Within r2SCANh, rock-salt europium monotelluride is found to have a G<sub>iso</sub> of 24.6 GPa, an E (polycrystalline average) of 60.0 GPa, an aggregate Poisson's ratio of 0.222, a C11 of 90.9 GPa, a C12 of 8.6 GPa and a C13 of 8.6 GPa. When it is measured, the C11 is 93.6 GPa (single crystal, 77.6 K, ultrasonic velocities) and the C12 is 6.7 GPa (single crystal, 77.6 K, ultrasonic velocities).

Ca3Fe2Si3O12 (space group Ia-3d) was studied in RPBE, where its G<sub>iso</sub> equals 69.3 GPa, its E (polycrystalline average) equals 175 GPa, its aggregate Poisson's ratio equals 0.262, its C11 equals 219 GPa, its C12 equals 74.4 GPa and its C13 equals 74.4 GPa. In the lab, it shows a shear modulus of 90 GPa (andradite, garnet, single crystal, 298 K, 96 mol% andradite), a C11 of 289 GPa (andradite, garnet, single crystal, 298 K, 96 mol% andradite) and a C12 of 92 GPa (andradite, garnet, single crystal, 298 K, 96 mol% andradite).

Within optB86b-vdW, CeCu2Si2 (space group I4/mmm) is found to have a G<sub>iso</sub> of 75.6 GPa, an E (polycrystalline average) of 187 GPa, an aggregate Poisson's ratio of 0.237, a C11 of 214 GPa, a C12 of 53.1 GPa and a C13 of 84.6 GPa.